First-principles data

At the r2SCAN level, Pt2Ga2Al (P3m1, #156) shows a net moment of 0.00 μB per atom. According to r2SCAN, CaP2N4 (P21, #4) has a net moment of 0.00 μB per atom. At the r2SCAN level, Mo3SnN (Pm-3m) shows a permittivity at 633 nm (ε1) of -9.2 and a permittivity at 633 nm (ε2) of 35. At the PBEsol+D3(BJ) level, ordered Ga0.25Al0.75N (C2/m, #12) (under biaxial strain of -1.5% in the (001) plane, other dimensions fixed) shows a theoretical smallest direct gap of 3.701 eV. Experiment gives Ga0.25Al0.75N (alloy, wurtzite, P63mc) a band gap of 5.25 eV (film, 300 K, deep-UV photoluminescence). At the r2SCAN level, 6H-perovskite Ba3MgSb2O9 (600 K) shows a frequency below which heat is carried in 100 nm grains (50%) of 62 cm-1 and a frequency below which heat is carried in 100 nm grains (90%) of 310 cm-1. At the r²SCAN+U+rVV10 level, FePtCl6 (C2/c, #15) shows a theoretical least direct gap of 1.53 eV and a theoretical band gap with spin-orbit coupling of 1.57 eV. According to r2SCAN, the (110) surface of LaRhSi2 (Cmcm) (ending in La over Si) has a work function of 2.88 eV. At the r2SCAN level, the point defect V_Co^× in B2 CoAl (Co-rich growth conditions) shows a unrelaxed formation energy of 1.54 eV and a change of net moment of 0.6 μB. According to PBEsol, La2CaNi2 (Cmmm, #65) has a volume of 25.4 Å³ per atom. At the r²SCAN+U level, Mg2FeAl3O8 (Imm2, #44) (temperature: 300) (remark: without scattering by spins) shows a lattice thermal conductivity in its best direction at 300 K by the Boltzmann equation in r2SCAN+U of 29.69 W/(m K), a mean lattice thermal conductivity with one isotope of each element at 300 K by the Boltzmann equation in r2SCAN+U of 28.60 W/(m K), a lattice thermal conductivity along a at 300 K by the Boltzmann equation in r2SCAN+U of 27.18 W/(m K), a lattice thermal conductivity along b at 300 K by the Boltzmann equation in r2SCAN+U of 28.03 W/(m K) and a lattice thermal conductivity along c at 300 K by the Boltzmann equation in r2SCAN+U of 29.69 W/(m K). According to PBEsol, Ti2IrAg (P4/mmm) (on the lattice of Sc2IrAg) has a density of states within about 0.2 eV of the Fermi level of 1.150 states/eV per atom and a mean Fermi velocity of 2.465 10⁵ m/s. At the r²SCAN+rVV10 level, I4/mmm SrO2(001) on Fd-3m Si(100) shows a work of separation of 3.76 J/m², a shortest distance across of 1.58 Å and an interface dipole of -1.02 eV. According to r2SCAN, MgMn2Se4 (Fd-3m, #227) has an elastic constant (C11) of 62.8 GPa, an elastic constant (C12) of 60.5 GPa and an elastic constant (C44) of 29.0 GPa. At the r²SCAN+rVV10 level, SrLaO (C2/m) shows a cohesive energy of 5.04 eV/atom and a density of 3.59 g/cm³. At the r2SCAN level, Ba2CaZn6 (P6/mmm, #191) shows an absorption of a small sphere in water (400 to 700 nm) of 40 μm²/μm³ and an absorption of a small sphere in water (700 to 1350 nm) of 5.1 μm²/μm³. At the r2SCAN level, Tl2P2S6 (Immm, #71) shows a bulk modulus of 16 GPa. According to r2SCAN, BaMgO2 (Cmcm, #63) (600 K) has a median free path (heat carriers) of 4.2 nm, a median speed (heat carriers) of 2.8 km/s and a median lifetime (heat carriers) of 2.0 ps. At the HSE06 level, HfZr2MoN4 (P2/m) shows a theoretical band gap of 0.00 eV. At the r²SCAN+rVV10 level, PdPS (Pbcn, #60) (600 K) shows a median speed (heat carriers along the best direction) of 2.8 km/s and a median lifetime (heat carriers along the best direction) of 21 ps. According to r²SCAN+rVV10, a-Si0.82Al0.11B0.07OxNy (N/(N+O) = 0.8) (remark: a learned potential made the glass) has a density of 2.908 g/cm³, a Young's modulus of 218.336 GPa, a mean coordination of the cations of 3.931, a mean bond length of 1.725 Å and a formation energy of -1.401 eV/atom. According to r2SCAN, a (100) film of CoPt2Ni (~9 Å slab cut parallel to the {110} planes of the tetragonal parent structure) (remark: doubtful: the cell isn't fully relaxed) has a net moment of 0.97 μB per atom. At the r²SCAN+rVV10 level, UHICl (R3m, #160) shows a nearest neighbours (U–H) of 2.32 Å, a nearest neighbours (U–Cl) of 2.89 Å and a nearest neighbours (H–I) of 3.16 Å. At the r²SCAN+rVV10 level, C28H30O2S2 (P-1) shows a quadrupole coupling size (S) of 26.5 MHz and a highest NQR line (S) of 13.7 MHz. According to r2SCAN, BaAg8Zn4 (I4/mmm, #139) has a width of hyperbolic range of 0.00 eV and a mean interband ε2 from 800 to 2500 nm of 43.